First-principles data

With RPBE, we obtain for ZnCaH4 (space group Cmmm, orthorhombic) (remark: doubtful: the gap is so narrow that the bands may be crossed or inverted) a computed E_g^dir of 1.674 eV.
With PBEsol, we obtain for MnKF4 (space group P-1, triclinic) a ρ_calc of 3.09 g cm⁻³.
Calculations on the (100) surface of HgIn2 (space group I4/mmm) (6.8 Å film) with PBE yield an electronic density of states near the Fermi level (within about 0.2 eV) of 0.495 states/eV per atom.
Calculations on V2NaF6 (space group P2/c, monoclinic) with r2SCAN+U (remark: the magnetic order is undecided) yield a largest atom-resolved magnetic moment of 1.87 μB, a μ_0M of 0.50 T, an abs(P(E_F)) of 100 % and a magnetic energy difference ΔE = E_other − E_FM (lowest-energy other order) of 0.0 meV per magnetic atom.
With PBEsol, we obtain for BiMgK (space group P4/nmm, tetragonal) a cell volume per atom of 33.0 Å³ per atom.
With HSE06, we obtain for PdTeS (space group P2_1, monoclinic) a computed minimum vertical gap between the valence and conduction bands of 1.37 eV.
Calculations on AlFeLiH6 (space group F-43m, cubic) with r²SCAN yield a ρ_calc of 2.91 g cm⁻³, an energy relative to the most stable decomposition products of 45 meV atom⁻¹ and an E_coh of 2.84 eV/atom.
With r2SCAN+U, we obtain for ReVCl6 (space group R3, rhombohedral) a largest atom-resolved magnetic moment of 2.40 μB, a μ_0M of 0.00 T and a magnetic energy difference ΔE = E_other − E_FM (lowest-energy other order) of -42 meV per magnetic atom.
With HSE06+D3, we obtain for As2Se2S (space group Cc, monoclinic) a computed band gap E_g of 1.07 eV. Experimentally, As2Se2S (amorphous) has an optical gap of 1.94 eV.
Calculations on magnesite (MgCO3) (space group R-3c, rhombohedral) with PBEsol (remark: without LO-TO splitting) yield an ω_max(Γ) of 1449 cm-1. When MgCO3 (R-3c) is measured, the highest zone-centre phonon is 1446 cm⁻¹ (single crystal, Raman).
With PET-OMAD, quasi-harmonic to first order (on a structure that the potential relaxed and DFT didn't), we obtain for BaTa2O6 (space group Fm-3m) a direction-averaged linear CTE at 300 K (MLIP) of 2.9 ×10⁻⁶ K⁻¹, an average coefficient of linear thermal expansion between 300 and 1000 K from a machine-learned interatomic potential of 3.7 ×10⁻⁶ K⁻¹, a thermodynamic Grüneisen parameter at 300 K computed with a machine-learned interatomic potential of 0.74, an a-axis CTE at 300 K (MLIP) of 2.9 ×10⁻⁶ K⁻¹, an α_b (300 K, MLIP) of 2.9 ×10⁻⁶ K⁻¹ and a MLIP-predicted c-axis CTE at 300 K of 2.9 ×10⁻⁶ K⁻¹.
With mBJ, we obtain for Cu2CeP2 (space group P-3m1, trigonal) a computed offset of the smallest direct gap above E_g from the modified Becke–Johnson (mBJ) potential of 0.12 eV.